r2SCAN+rVV10 gives monoclinic Sr2CaPbSe4 (P2/m) a cell volume per atom of 29.0 Å^3/atom.
r2SCAN+rVV10 predicts that tetragonal CsAuBr3 perovskite (I4/mmm) has a cell volume per atom of 33.2 Å^3/atom.
BLYP predicts that monoclinic Ru3Ir3Co (Cm) (parallel spin alignment) has a cell volume per atom of 14.4 Å^3/atom.
r²SCAN gives orthorhombic W2IrNi (Pmm2) (-3% axial strain in the [100] direction) a cell volume per atom of 13.9 Å^3/atom.
GGA-PBEsol predicts that cubic VAu7 (Fm-3m) has a cell volume per atom of 16.8 Å^3/atom.
HSE06+D3(BJ) predicts that trigonal Hf2ZrSeTe5 (P3m1) (external pressure of 2 GPa) has a cell volume per atom of 26.0 Å^3/atom.
GGA-PBE gives orthorhombic BaSrCoPb3 (Fddd) a cell volume per atom of 34.1 Å^3/atom.
r2SCAN+rVV10 gives triclinic Ag8Hg16In7RhSe32 (P1) (spin polarisation off) a cell volume per atom of 27.8 Å^3/atom.
GGA-PBEsol predicts that orthorhombic TaRh2B4 (Immm) has a cell volume per atom of 9.4 Å^3/atom.
When NaZnF3 (Pnma) is measured, the volume is 11.72 Å³/atom (293 K, diffraction). GGA-PBEsol predicts that CaIrO3-type sodium trifluorozincate has a cell volume per atom of 11.4 Å^3/atom.
r²SCAN gives monoclinic LiLa2NpS6 (P2_1/c) a cell volume per atom of 23.6 Å^3/atom.
r²SCAN gives orthorhombic Na2CdTeS (Ima2) a cell volume per atom of 27.5 Å^3/atom.
PET-OMat-S+D3(BJ) (machine-learned potential) gives monoclinic BiPSe2I2 (Pm) a cell volume per atom of 31.3 Å^3/atom.
r2SCAN+rVV10 predicts that K3La2ErSe6 (C2/m) has a cell volume per atom of 30.5 Å^3/atom.
rVV10 predicts that TiSnPtSe6 (P312) has a cell volume per atom of 24.5 Å^3/atom.
GGA-PBEsol predicts that tetragonal ordered Sr0.8Ca0.2S (I4/mmm) has a cell volume per atom of 25.9 Å^3/atom.